Computed values

With r2SCAN+rVV10, we obtain for Au2P2S6 (space group C2/m) an elastic constant (C11) of 55.9 GPa, an elastic constant (C12) of 21.4 GPa, an elastic constant (C13) of 6.6 GPa, an elastic constant (C22) of 129 GPa, an elastic constant (C23) of 15.9 GPa and an elastic constant (C33) of 30.2 GPa.
Calculations on Ag3ClF5 (space group C2/m) with r2SCAN meta-GGA yield a mean Bader basin volume (Ag) of 15.7 Å³, a mean Bader basin volume (Cl) of 24.5 Å³ and a mean Bader basin volume (F) of 14.4 Å³.
Calculations on Y3Fe2Ni4 (space group C2/m) with r2SCAN meta-GGA yield a plasma frequency of 2.06 eV, a rms Fermi velocity of 2.09 ×10⁵ m/s, a resistivity times mean free path of 26.3 ×10⁻¹⁶ Ω m², a lowest plasma frequency of 1.57 eV, a highest plasma frequency of 2.45 eV and a resistivity times mean free path along best axis of 19.8 ×10⁻¹⁶ Ω m².
Calculations on In2RuVO8 (space group P2/c) with r2SCAN meta-GGA yield a density of 6.24 g/cm³, an energy above competing phases of 36 meV/atom and a cohesive energy of 5.00 eV/atom.
Calculations on V4AlC3 MAX phase (space group P63/mmc) with G0W0@r2SCAN yield a lifetime of electrons at 2 eV by G0W0 of 3.3 fs, an inelastic mean free path of electrons at 2 eV by G0W0 of 0.6 nm, an inelastic mean free path of electrons at 5 eV by G0W0 of 0.4 nm, a lifetime of holes at 2 eV by G0W0 of 8.0 fs and an inelastic mean free path of holes at 2 eV by G0W0 of 2.41 nm.
Calculations on Sc2W2C3 (space group C2/m) with r2SCAN meta-GGA yield an interband ε2 (3 eV) of 11 and an interband ε2 (5 eV) of 8.7.
With r2SCAN meta-GGA, we obtain for MnRh5 (space group Cmmm) a magnetisation of 0.28 T and a spin polarisation at Fermi level of 25 %.
Calculations on Ca4MgSn3 (space group I4/mcm) with r2SCAN meta-GGA yield a unscreened plasma energy of free electrons of 2.59 eV, a least unscreened plasma energy over polarisations of 1.93 eV, a lowest plasmon of 12.09 eV, a sunlight absorbed by an opaque piece of 54 %, a daylight through a 10 nm film of 23 % and a width of hyperbolic range of 0.07 eV.
With r2SCAN meta-GGA, we obtain for Co3Ag2Ru3 (space group P3m1) (remark: not the ground state) a formation energy of 0.29 eV/atom.
With r2SCAN meta-GGA, we obtain for SiGe3 (space group I-42d) a lowest optical phonon at the zone centre (negative if imaginary) of 92.86 cm⁻¹.
With r2SCAN+rVV10, we obtain for Ra2LaAg5S6 (space group C2/m) a band centre from the valence band top (filled shells, S 3p) of -2.53 eV.
With optB88-vdW, we obtain for chalcopyrite copper aluminum diselenide (space group I-42d) a calculated band gap of 0.87 eV. Experimentally, it has a band gap of 2.67 eV (295 K).